{"formula": "C6BrNF4 (P21/c, Z = 4, 100 K, diffraction)", "source": "lab-measured", "unit cell volume [Å³]": 651}